Calculated properties

With DFT-PBE, we obtain for tetragonal Ca1 Sn2 Y2 (space group P4/mbm) an atomic volume of 29.1 Å³/atom.
With r2SCAN, for the best-conducting or the mean polarisation, we obtain for YSbTe (space group P4/nmm) (remark: above a zero of ε1 at 2.01 eV that is too damped to count) an energy ħω_pl of the lowest plasma resonance (highest-conductivity or mean polarisation) of 16.34 eV.
Calculations on hexagonal HfB2 (hafnium diboride) (space group P6/mmm) (on the lattice of TiB2) with DFT-PBEsol yield a DOS near EF (about ±0.2 eV) of 0.092 states/eV per atom.
With rev-vdW-DF2, we obtain for the point defect O(i)^× in hexagonal Mo1 Ta1 Te4 (space group P-6m2) (24-atom cell) (remark: doubtful: the average over energy may be far from the value at the Fermi level itself, and can even change the other way) a DOS near EF (about ±0.4 eV) of 0.427 states/eV per atom.
With r2SCAN+rVV10, we obtain for wurtzite-stannite copper zinc germanium sulfide a frequency of the lowest-lying optic mode at the zone centre of 61 cm-1 and a top of the phonon spectrum at Γ with the LO–TO correction applied of 403 cm-1.
When BiPO4 (P21/m) is measured, the density is 6.323 g/cm³. Calculations on BiPO4 (space group P21/m) with DFT-HSE06 yield a computed minimum direct band gap of 5.71 eV, a ρ of 6.06 g/cm3 and a ΔE vs. competing phases of -92 meV per atom.
With DFT-r2SCAN, we obtain for HfH (space group P42/mmc) an E_f of -0.45 eV per atom.
Calculations on hexagonal B1 Ge3 N3 O3 (space group P63/m) with DFT-r2SCAN yield a ρ of 4.29 g/cm3 and an E_coh per atom of 5.16 eV per atom.
With DFT-r2SCAN, we obtain for monoclinic Li1 O6 Re1 Sr2 (space group P21/c) a ρ of 6.31 g/cm3 and an E_coh per atom of 5.55 eV per atom.
Calculations on hexagonal Au1 In1 La1 (space group P-62m) with DFT-PBE yield a net magnetization of 0.00 Bohr magnetons per atom.
With PBEsol+DMFT at 600 K with a fixed double counting, paramagnetic, we obtain for rhombohedral Ac1 La1 Ni2 O6 (space group R32) (double counting: fixed, kelvin: 600) a DMFT gap in the paramagnetic phase of 0.0 eV, a DMFT mass enhancement 1/Z of 2.5, a γ_DMFT per f.u. of 17.0 mJ/(mol K²), a largest persistent on-site moment along one axis in the paramagnetic DMFT solution of 0.5 Bohr magnetons and a largest instantaneous local magnetic moment along one axis from DMFT of 1.34 Bohr magnetons.
Experimentally, TaC (Fm-3m) has a volume of 11.04 Å³/atom (diffraction). With DFT-r2SCAN, we obtain for rock salt tantalum carbide (space group Fm-3m) an atomic volume of 11.1 Å³/atom.